SmCoC2 [Amm2] was studied in r2SCAN meta-GGA, where its E$_{f}$ equals -0.3 eV per atom.
Within r2SCAN meta-GGA, Mg$_{4}$H(BH$_{4}$)$_{7}$ [C2, No. 5] is found to have an E$_{f}$ of -0.2 eV per atom.
Li$_{3}$YSb$_{2}$ [P-3m1, No. 164] was studied in r2SCAN meta-GGA, where its E$_{f}$ equals -1.0 eV per atom.
IrTe$_{2}$ [Pa-3, No. 205] was studied in r2SCAN meta-GGA, where its E$_{f}$ equals -0.2 eV per atom.
Cs2Tl5SbF10 [P1] was studied in r2SCAN+rVV10, where its E$_{f}$ equals -2.3 eV per atom.
AlGeMoO$_{6}$ [Cmmm, No. 65] was studied in r2SCAN+U, where its E$_{f}$ equals -2.3 eV per atom.
Mn2Ni3P3 [I4/mmm] was studied in r2SCAN meta-GGA, where its E$_{f}$ equals -0.6 eV per atom.
B11 TiAu [P4/nmm] was studied in rev-vdW-DF2, where its E$_{f}$ equals -0.5 eV per atom.
Within r2SCAN meta-GGA, SrBiO$_{2}$Cl [Cmmm, No. 65] is found to have an E$_{f}$ of -2.2 eV per atom.
Within r2SCAN meta-GGA, RuIrAs$_{3}$S [P-1, No. 2] is found to have an E$_{f}$ of -0.5 eV per atom.
Within r2SCAN+rVV10, FeNiP4 [P2/m] is found to have an E$_{f}$ of -0.4 eV per atom.
Within r2SCAN meta-GGA, Ba$_{2}$NiCoO$_{6}$ [Pmma, No. 51] is found to have an E$_{f}$ of -2.0 eV per atom.
Fr4Sb2S5 [P1] was studied in r2SCAN+rVV10, where its E$_{f}$ equals -1.0 eV per atom.
Within GGA-PBE, FeHf(BO$_{3}$)$_{2}$ [R-3, No. 148] is found to have an E$_{f}$ of -2.4 eV per atom.
Within optB86b-vdW, BiSCl [Pnma, No. 62] is found to have an E$_{f}$ of -0.8 eV per atom. Experimentally, it has a formation enthalpy of -207.5 kJ/mol (powder, 298 K, decomposition pressure measurements).
Within r2SCAN meta-GGA, Ba$_{5}$Au$_{2}$O$_{8}$ [I4/mmm, No. 139] is found to have an E$_{f}$ of -2.1 eV per atom.
Na$_{2}$GeS$_{3}$ [Pnma, No. 62] was studied in r2SCAN meta-GGA, where its E$_{f}$ equals -0.9 eV per atom.
Mg4Te3Se [Cm] was studied in PET-OMAD-S (machine-learned potential), where its E$_{f}$ equals -0.9 eV per atom.
La$_{2}$WO$_{6}$ [P2$_{1}$2$_{1}$2$_{1}$, No. 19] was studied in r2SCAN meta-GGA, where its E$_{f}$ equals -3.3 eV per atom. As measured, La2WO6 (phase not stated) has a formation enthalpy of -2807 kJ/mol.
tetragonal BaNi$_{2}$As$_{2}$ was studied in r2SCAN meta-GGA, where its E$_{f}$ equals -0.7 eV per atom.
Within r2SCAN meta-GGA, MgHf2S4 [P2/m] is found to have an E$_{f}$ of -1.7 eV per atom.
Within r2SCAN+rVV10, TiTaTe4 [P2/m] is found to have an E$_{f}$ of -0.6 eV per atom.
GdMn$_{4}$Al$_{8}$ [I4/mmm, No. 139] was studied in r2SCAN meta-GGA, where its E$_{f}$ equals -0.4 eV per atom.
Within GGA-PBEsol, TlScOF$_{2}$ [P4/mmm, No. 123] is found to have an E$_{f}$ of -2.9 eV per atom.
thortveitite-type Sc2Ge2O7 [C2/m] was studied in HSE06 hybrid DFT, where its E$_{f}$ equals -2.7 eV per atom.
CsHgBr$_{3}$ [Pm-3m, No. 221] was studied in r2SCAN meta-GGA, where its E$_{f}$ equals -1.2 eV per atom.
Ho$_{2}$Mo$_{2}$C$_{3}$ [C2/m, No. 12] was studied in r2SCAN meta-GGA, where its E$_{f}$ equals -0.4 eV per atom.
Within MS2, zinc blende BP [F-43m, No. 216] is found to have an E$_{f}$ of -0.5 eV per atom. Experimentally, it has a formation enthalpy of -29 kcal/mol (cubic, 295 K, from violet phosphorus).
ThBeB [P-6m2] was studied in GGA-PBE, where its E$_{f}$ equals -0.2 eV per atom.
CaY2Al2 [Cmmm] was studied in r2SCAN meta-GGA, where its E$_{f}$ equals -0.3 eV per atom.
Within r2SCAN meta-GGA, TaIrGe [F-43m, No. 216] is found to have an E$_{f}$ of -0.7 eV per atom.
Within GGA-PBEsol, Ti$_{4}$Mo$_{2}$CN [P-3m1, No. 164] is found to have an E$_{f}$ of -0.7 eV per atom.